DFT results

r2SCAN+D4 gives Cd₂LiBr₂Cl₃ (P3m1, trigonal) an energy relative to the most stable decomposition products of 36 meV atom⁻¹.

DFT-PBEsol predicts that ScHfOs2 (Fm-3m) has a V/N of 16.4 A^3/atom.

r2SCAN+U predicts that BaY₂NiO₅ (barium yttrium nickel oxide) (Immm, orthorhombic) has a V/N of 13.7 A^3/atom. When BaY2NiO5 (Immm) is measured, the volume is 13.65 Å³/atom (diffraction).

DFT-r2SCAN predicts that ThRh₃B (thorium rhodium boride) (P6₃/mmc, hexagonal) has a formation energy per atom of -0.82 eV atom⁻¹.

DFT-HSE06 predicts that RbNbWO₆ (rubidium niobium tungsten oxide) (Imma, orthorhombic) has a calculated minimum vertical gap between the valence and conduction bands of 4.37 eV.

DFT-PBE gives NpRu₂Si₂ (neptunium ruthenium silicide) (I4/mmm, tetragonal) a formation energy per atom of -0.60 eV atom⁻¹.

DFT-r2SCAN gives Na2MgSi (P63/mmc) a ρ_calc of 1.74 g/cm3, an energy relative to the most stable decomposition products of 5 meV atom⁻¹ and a cohesive energy per atom of 2.22 eV atom⁻¹.

DFT-PBEsol predicts that YNiSb (F-43m) (+3.6% biaxial strain in the (001) plane) (remark: without LO-TO splitting) has an ω_max(Γ) of 204 cm^-1.

DFT-r2SCAN gives CsMgN₉ (R3̄, rhombohedral) a total magnetic moment per atom of 0.00 μB per atom.

G0W0@r2SCAN, before the exciton gives RbPb(CO3)F (P-6m2) a calculated G0W0 band gap without excitonic effects of 5.70 eV.

DFT-r2SCAN predicts that Sr2TiGeO6 (P4/mmm) has a ρ_calc of 5.67 g/cm3 and a cohesive energy per atom of 5.88 eV atom⁻¹.

DFT-PBE gives a W_Zr⁰ center in WZrCB (R3m, rhombohedral) (28-atom supercell, referenced to the pure elements) a ΔEf of 1.96 eV.